Ga4B2As3Sb3 in P3m1, +1.5% biaxial strain in the (0001) plane
functional: DFT-LDA
average volume per atom: 22.4 Å³ per atom

Mg-Pd-In compound Mg3PdIn2 in Cmmm
functional: r²SCAN
average volume per atom: 20.2 Å³ per atom

terbium silver arsenide (TbAgAs2) in Pnma
functional: r²SCAN
average volume per atom: 20.7 Å³ per atom

iron molybdenum oxide (FeMoO4) in C2
functional: r2SCAN+U
average volume per atom: 13.1 Å³ per atom

ZnSn(Sb1−xPx)2 (x = 0.104) in I-42d, random mixed crystal
functional: r2SCAN+rVV10
average volume per atom: 30.0 Å³ per atom

CuW2O6 in Amm2
functional: r²SCAN
average volume per atom: 13.6 Å³ per atom

C6Cl4S6Ru2 in C2/m, at 2 GPa
functional: r2SCAN+rVV10+SOC
average volume per atom: 23.0 Å³ per atom

stannite Cu2HgSiTe4, +2% biaxial strain in the (110) plane
functional: r²SCAN
average volume per atom: 28.7 Å³ per atom

aluminum selenide (Al2Se) in P-3m1
functional: r2SCAN+rVV10
average volume per atom: 19.3 Å³ per atom

Mo-Pt compound MoPt2 in Immm, +2% biaxial strain in the (010) plane
functional: MS-PBEl
average volume per atom: 15.2 Å³ per atom
experimental value: unstrained MoPt2 (Immm): volume 14.77 Å³/atom (diffraction)

RbNa3Ag2Bi2 in Pm
functional: r2SCAN+rVV10
average volume per atom: 30.0 Å³ per atom

gold tin antimonide (AuSnSb) in P3m1
functional: vdW-DF-cx
average volume per atom: 25.0 Å³ per atom

rubidium silver indium fluoride (Rb2AgInF6) in Fm-3m
functional: r²SCAN
average volume per atom: 17.7 Å³ per atom

lanthanum silver sulfide (LaAg5S4) in C2/m
functional: r²SCAN
average volume per atom: 22.2 Å³ per atom

Ga12TeS11 in P31m
functional: HSE06+D3
average volume per atom: 21.6 Å³ per atom

LiPb2OsO6 in I4/m
functional: r²SCAN
average volume per atom: 12.4 Å³ per atom

hafnium niobium carbide (HfNbC) in Pmn21
functional: r²SCAN
average volume per atom: 15.2 Å³ per atom

scandium iron phosphide (ScFeP) in Pnma
functional: r²SCAN
average volume per atom: 14.4 Å³ per atom

Nb-Pt compound Nb2Pt in P4/nmm
functional: r2SCAN+rVV10
average volume per atom: 17.1 Å³ per atom

TiNbAs in P4/nmm
functional: PET-OMat-S (machine-learned potential)
average volume per atom: 16.7 Å³ per atom

In3Ga2P2As3 in Imm2, -3.6% biaxial strain in the (010) plane
functional: HSE
average volume per atom: 23.9 Å³ per atom

two-layer pseudowollastonite (CaSiO3), +1.2% uniaxial strain along [001]
functional: rigid-ion Morse (force field)
average volume per atom: 13.5 Å³ per atom
experimental value: unstrained CaSiO3 (C2/c): volume 13.27 Å³/atom (diffraction)

rubidium cerium gold selenide (RbCeAuSe3) in Cmcm
functional: r2SCAN+rVV10
average volume per atom: 28.2 Å³ per atom

Al4CO4 in Cmc21, -2% uniaxial strain along [010]
functional: r2SCAN+D3(BJ)-ATM
average volume per atom: 12.2 Å³ per atom
experimental value: unstrained Al4CO4 (Cmc21): volume 12.46 Å³/atom (diffraction)

Cu4Au4Ga in I4/mmm
functional: r²SCAN
average volume per atom: 14.7 Å³ per atom

Sc3Zn4Ge2 in P-62m
functional: r²SCAN
average volume per atom: 16.9 Å³ per atom

ZnTe in Pmmn
functional: r²SCAN
average volume per atom: 30.9 Å³ per atom
experimental value: ZnTe (F-43m): volume 28.22 Å³/atom (diffraction)

CeYS2F2 in P4mm
functional: r²SCAN
average volume per atom: 17.4 Å³ per atom

La-Pd-Cu-Ga compound La2Pd3CuGa4 in P-4m2, -0.8% uniaxial strain along [100]
functional: PET-OMAD-S (machine-learned potential)
average volume per atom: 18.9 Å³ per atom

InGa5Sn in P4/mmm
functional: r²SCAN
average volume per atom: 21.4 Å³ per atom

tin scandium selenide (SnSc2Se4) in R-3m
functional: r2SCAN+rVV10
average volume per atom: 25.1 Å³ per atom

BaSrTe2 in P4/mmm
functional: HSE
average volume per atom: 40.8 Å³ per atom